With HSE06 hybrid DFT, we obtain for IrTeI [P42/mmc] a theoretical band gap of 0.00 eV.

Calculations on UON [R-3m] with DFT (PBEsol) yield a theoretical band gap of 0.00 eV.

With r2SCAN meta-GGA, we obtain for HfZnAl2 [P42/mmc] a theoretical band gap of 0.00 eV.

With HSE06 hybrid DFT, we obtain for NaCuO [Cmcm] a theoretical band gap of 2.40 eV.

Calculations on a (001) slab of NbW [Cmme] (9.2 Å thin film) with DFT (PBE) yield a theoretical band gap of 0.00 eV.

With WC, we obtain for Ga5PAs4 [I-4] (+1.5% biaxial strain in the (001) plane, other dimensions held) a theoretical band gap of 0.31 eV. In the lab, GaP0.2As0.8 (alloy, F-43m) shows a band gap of 1.67 eV (polycrystal, 1e+17 carriers per cm³, 300 K, direct, electroreflectance).

Calculations on Lu2Mn3Se6 [C222] with HSE06 hybrid DFT yield a theoretical band gap of 1.05 eV.

Calculations on Na2Sr(CO3)2 [P1] with r2SCAN meta-GGA yield a theoretical band gap of 4.82 eV.

With r2SCAN meta-GGA, we obtain for LaY2Si2 [Cmmm] a theoretical band gap of 0.00 eV.

With HSEsol, we obtain for CdHgSSe [P3m1] a theoretical band gap of 0.71 eV.

With PW91, we obtain for SnO [Cmc21] a theoretical band gap of 1.32 eV. Measurements on SnO (P4/nmm) find a band gap of 0.7 eV.

With HSE06 hybrid DFT, we obtain for Ca2P2O7 [C2/m] a theoretical band gap of 7.16 eV. In experiments on Ca2P2O7 (phase not stated), the optical gap is 8.3 eV.

Calculations on cubic Li3Bi [Fm-3m] with HSE06 hybrid DFT yield a theoretical band gap of 0.81 eV. In the lab, Li3Bi (Fm-3m) shows a band gap of 0.7 eV (thermal gap).

Calculations on SrMgZnN2 [P21/c] with HSEsol yield a theoretical band gap of 2.39 eV.

With HSE06 hybrid DFT, we obtain for Lu4In2O9 [C2/m] a theoretical band gap of 4.21 eV.

Calculations on Cu2B2S3 [C2/m] with DFT (PBE) yield a theoretical band gap of 1.32 eV.

With r2SCAN+D3(BJ), we obtain for w-BN a theoretical band gap of 5.71 eV. In experiments on BN (phase not stated), the band gap is 6.4 eV (300 K, indirect).

With HSE06 hybrid DFT, we obtain for PbBe2N2 [I4/mcm] a theoretical band gap of 0.70 eV.

With DFT-LDA, we obtain for C54 TiSi2 (at p = 8 GPa) a theoretical band gap of 0.00 eV. When TiSi2 (Fddd) at ambient pressure is measured, the band gap is 0 eV (a metal, no gap).

With DFT (PBEsol), we obtain for cubic CsGeBr3 a theoretical band gap of 0.32 eV.

With HSE06 hybrid DFT, we obtain for alpha-alane (AlH3) a theoretical band gap of 3.65 eV. Experimentally, AlH3 (R-3c) has an optical gap of 3.72 eV (powder, UV-vis diffuse reflectance absorption edge).

With HSE06 hybrid DFT, we obtain for Ba2LuTaO6 [Fm-3m] a theoretical band gap of 5.05 eV.

With r2SCAN+rVV10, we obtain for Rb2O [P-3m1] a theoretical band gap of 1.07 eV.

With HSE06 hybrid DFT, we obtain for SiGe [P-3m1] a theoretical band gap of 0.69 eV. In experiments on Si0.5Ge0.5 (alloy, amorphous), the optical gap is 1.43 eV (film, hydrogenated a-Si,Ge:H, about 50 at.% Ge, magnetron sputtered, Tauc plot).